First-principles data

compound & space group & case & functional & remark & result & expt. \\
\hline
Cs$_{2}$NbSSe$_{2}$ & C2/m, monoclinic & - & r²SCAN+rVV10 & - & energy above the convex hull 34 meV/atom; cohesive energy of the solid 4.18 eV per atom; crystallographic density D$_{x}$ 4.05 g/cc & - \\
Al$_{4}$Ga$_{2}$Zn$_{5}$ & C2/m, monoclinic & - & DFT (r2SCAN) & - & cell volume per atom 16.9 Å^3/atom & - \\
Co$_{11}$Ga$_{5}$Mn$_{4}$ & R$\bar{3}$m, rhombohedral & neutral Mn vacancy, site 6c at 0 0 0.2, Mn-rich & DFT (r2SCAN) & ends as Co on Mn's site beside a vacancy of Co & unrelaxed defect formation energy 2.89 eV; change in net magnetic moment 0.0 μB & - \\
KZn(HPO4)(H2PO4)·H2O(001) & P-1 & terminated by H over H2O2 & DFT (r2SCAN) & - & specific surface energy 0.25 J/m^2 & - \\
AgInMn$_{2}$Se$_{4}$ & I$\bar{4}$2m, tetragonal & - & hybrid DFT (HSE06) & - & calculated smallest direct band-gap energy E$_{g}$,dir 2.16 eV & - \\
InPS$_{3}$Se & P1, triclinic & - & r²SCAN and r²SCAN+rVV10 & - & n for E ∥ (θ = 64° from z, φ = −130° from x) 2.330; n for E ∥ (θ = 79° from z, φ = 135° from x) 2.353; n for E ∥ (θ = 29° from z, φ = 23° from x) 2.435 & - \\
NaNi$_{2}$O$_{6}$Ru & R3, rhombohedral & - & r²SCAN+U & - & energy above the convex hull 102 meV/atom; crystallographic density D$_{x}$ 5.46 g/cc & - \\
RbRhO2 & R-3m & - & SevenNet-0 (machine-learned potential) & - & Hill-averaged shear modulus G$_{H}$ 39.50 GPa; Young's modulus (Voigt–Reuss–Hill average) 104.2 GPa; C$_{11}$ 182.7 GPa; C$_{12}$ 78.19 GPa; C$_{13}$ 48.28 GPa; C$_{33}$ 156.4 GPa & - \\
Au$_{4}$MgSc$_{2}$Sr & R$\bar{3}$m, rhombohedral & - & DFT (r2SCAN) & - & hyperbolic spectral bandwidth Δ(ħω) 0.00 eV; ⟨ε$_{2}$^inter⟩ (800–2500 nm) 46 & - \\
BiO$_{6}$Sc$_{3}$ & R$\bar{3}$, rhombohedral & - & hybrid DFT (HSE06) & - & strong-absorption onset (α = 10 μm⁻¹) 5.029 eV; R(589 nm) 12.37 %; optical constant n at 589 nm 2.085; Im(ñ) at 589 nm 0.000; optical constant n at 193 nm 2.656; Im(ñ) at 193 nm 0.725 & - \\
La2RuIr3Sb4 & P-4m2 & - & DFT (r2SCAN) & - & zz component of the La electric-field-gradient tensor in its principal axis system 3.04 ×10²¹ V/m²; electric field gradient asymmetry η at the lanthanum nucleus 0.03; La NQCC (absolute value) 15.1 MHz; highest NQR transition frequency for La 3.25 MHz; zz component of the Ru electric-field-gradient tensor in its principal axis system -7.59 ×10²¹ V/m²; electric field gradient asymmetry η at the ruthenium nucleus 0.00 & - \\
high-pressure clinoenstatite (MgO$_{3}$Si) & - & interstitial Si & DD-RSH-CAM & - & (4+/3+) defect level above the top of the valence band 4.04 eV; (4+/3+) defect level below the bottom of the conduction band 4.95 eV; (3+/2+) defect level above the top of the valence band 4.96 eV; (3+/2+) defect level below the bottom of the conduction band 4.03 eV; (2+/0) defect level above the top of the valence band 5.95 eV; (2+/0) defect level below the bottom of the conduction band 3.04 eV & - \\
Fe$_{4}$N & Cmce, orthorhombic & - & DFT (PBEsol) & - & bulk modulus 188 GPa & Fe4N (cubic, Pm-3m): bulk modulus = 144.4 GPa (powder, 300 K, synchrotron XRD in diamond anvil cell) \\
GaKNa$_{2}$S$_{3}$ & P2$_{1}$/c, monoclinic & - & DFT (r2SCAN) & - & crystallographic density D$_{x}$ 2.44 g/cc; energy relative to competing phases 0 meV/atom; cohesive energy of the solid 3.37 eV per atom & - \\
Sc4Mg4O3 & F-43m & - & r²SCAN+rVV10 & - & crystallographic density D$_{x}$ 2.53 g/cc; energy relative to competing phases 320 meV/atom; cohesive energy of the solid 4.45 eV per atom; electronic density of states at the Fermi level N(E$_{F}$) 0.66 per eV per atom & - \\
β-MgMoO4 & C2/m & O on Mg's site & r²SCAN, against HSE06's band edges & - & donor ionisation energy (E$_{C}$ − E$_{D}$) 3.62 eV; acceptor ionization energy 1.57 eV; depth of the deepest CTL from the closest band edge 2.26 eV & - \\